crystal  symmetry  case  method  remark  result  measured
Ruddlesden-Popper Ba2ZrO4  I4/mmm  point defect F_O, crystallographic site 4e at (0, 0, 0.16), synthesis conditions most favoring the defect  r²SCAN with HSE06 band edges  further charges may be stable  E_form at the VBM (q = +1) -3.58 eV; E_form at the VBM (q = 0) 1.01 eV  -
K2H7P3O9  P-1  -  HSE06  -  calculated band gap 8.3 eV  -
ordered Na3Sb0.5P0.5  P-6m2  -  r²SCAN+rVV10 shifted to the HSE06 gap  -  ordinary refractive index at 589 nm 3.12; index of refraction for c-polarized light (589 nm) 3.29  -
Sr2AuZn3Sn4  P-4m2  -  r2SCAN  -  optical reflectivity R at 450 nm 56 %; optical reflectivity R at 550 nm 57 %; optical reflectivity R at 633 nm 52 %; optical reflectivity R at 650 nm 51 %  -
antiperovskite FeCo3N  -  -  SCAN  -  calculated band gap 0.0 eV  -
non-crystalline Ge0.38Sb0.19S0.43  -  -  r²SCAN+rVV10  a learned potential made the glass; its conductivities tend to be high  k_min(300 K) in the Cahill-Pohl model 0.42 W/(m K); κ_min (Cahill-Pohl, high-T limit) 0.43 W/(m K); longitudinal wave velocity 3.16 km s⁻¹; transverse sound velocity 1.78 km s⁻¹  -
ZrPt2In  Pmmm  -  HISS  -  average volume per atom 18 A^3/atom  -
nickel tungsten oxide  P2/c  -  r²SCAN+U  -  average volume per atom 11 A^3/atom  volume = 10.65 Å³/atom (diffraction)